First-principles data

MACE-MPA-0 (machine-learned potential) predicts that Zn3PbSe4 in P-43m, No. 215 has a volume of 27.6 Å³ per atom.
DFT-r2SCAN gives ordered CuI0.5Br0.5 in P3m1, No. 156 a volume of 25.3 Å³ per atom.
r2SCAN+rVV10 gives Au2SbSe3 in P1, No. 1 a volume of 25.3 Å³ per atom.
DFT-r2SCAN gives Mg(BF4)F in C2/c a volume of 11.6 Å³ per atom.
r2SCAN+rVV10 predicts that HgGeMoBr6 in P-1 has a volume of 32.2 Å³ per atom.
PET-MAD-S 1.6 (machine-learned potential) predicts that Na3Fr2I5 in C2/m, No. 12 has a volume of 44.7 Å³ per atom.
DFT-r2SCAN gives RuMnV2 in Fm-3m, No. 225 a volume of 13.4 Å³ per atom.
PET-OMat-S (machine-learned potential) gives 2H delafossite AlCuO2 (+1% biaxial strain in the (11-20) plane) a volume of 10.4 Å³ per atom. When unstrained AlCuO2 (P63/mmc) is measured, the volume is 9.99 Å³/atom (diffraction).
DFT-r2SCAN predicts that ZnAgTi2 in P4mm, No. 99 has a volume of 16.3 Å³ per atom.
r2SCAN+U gives NpMnBaO5 in C2/c, No. 15 a volume of 16.7 Å³ per atom.
DFT-r2SCAN predicts that Al4CoGd in Cmcm, No. 63 has a volume of 17.1 Å³ per atom.
optB86b-vdW gives SnInTe in R-3m, No. 166 a volume of 36.3 Å³ per atom.
HSE12s predicts that Ga3CoSc3Ge2 in P-62m, No. 189 has a volume of 16.7 Å³ per atom.
DFT (LDA) gives PtS2 in R-3m, No. 166 (at 4 GPa) a volume of 19.5 Å³ per atom. Experimentally, PtS2 (P-3m1) at ambient pressure has a volume of 18.26 Å³/atom (diffraction).
DFT-r2SCAN gives PtNi in R-3m, No. 166 a volume of 13.3 Å³ per atom.
DFT-r2SCAN predicts that WHfN in P3m1, No. 156 has a volume of 13.6 Å³ per atom.
SevenNet-0 (machine-learned potential) gives RhMn2B2 in Cmmm, No. 65 (remark: doubtful: it relaxed to a cell whose proportions differ from the given one's by over 8%) a volume of 10.0 Å³ per atom.
DFT-r2SCAN predicts that Au2Sr2Ge3 in Cmcm, No. 63 has a volume of 23.0 Å³ per atom.
DFT-r2SCAN gives TiCuBa2N3 in P4/nmm, No. 129 a volume of 17.6 Å³ per atom.
DFT-r2SCAN predicts that SrBi2Ti2Nb2O12 in P-4m2 has a volume of 12.9 Å³ per atom.
optB88-vdW gives Bi-I a volume of 36.5 Å³ per atom. Measurements on it find a volume of 35.38 Å³/atom (diffraction).
r2SCAN+rVV10 predicts that HgH2F5 in P1, No. 1 has a volume of 11.7 Å³ per atom.
r2SCAN+rVV10 gives Ag5CdCl12 in P-1 a volume of 24.1 Å³ per atom.
r2SCAN+rVV10 gives Cs2Ag2NpSe4 in C2/m a volume of 29.5 Å³ per atom.
SevenNet-0 (machine-learned potential) predicts that ordered In0.5Al0.5N in Pmc2_1, No. 26 (-1.6% biaxial strain in the (010) plane) has a volume of 12.9 Å³ per atom.
DFT-r2SCAN predicts that Zr2CuN3 in P-6m2, No. 187 has a volume of 13.4 Å³ per atom.
DFT-r2SCAN predicts that SnIn4Ni3 in P4mm, No. 99 (+1.5% uniaxial strain along [110]) has a volume of 18.2 Å³ per atom.
revPBE gives FeBiBa2S5 in Pnma, No. 62 a volume of 28.6 Å³ per atom. Experimentally, it has a volume of 26.52 Å³/atom (293 K, diffraction).
SevenNet-l3i5 (machine-learned potential) predicts that CuNb5 in P4/mmm, No. 123 has a volume of 17.4 Å³ per atom.
DFT-r2SCAN gives Bi2ZnPd8 in C2/m, No. 12 a volume of 16.8 Å³ per atom.
DFT-HSE06 gives Sn4GaZnCo6 in P6/mmm, No. 191 (remark: doubtful) a volume of 17.2 Å³ per atom.
r2SCAN+rVV10 gives ZrTiSSe3 in Pm a volume of 23.2 Å³ per atom.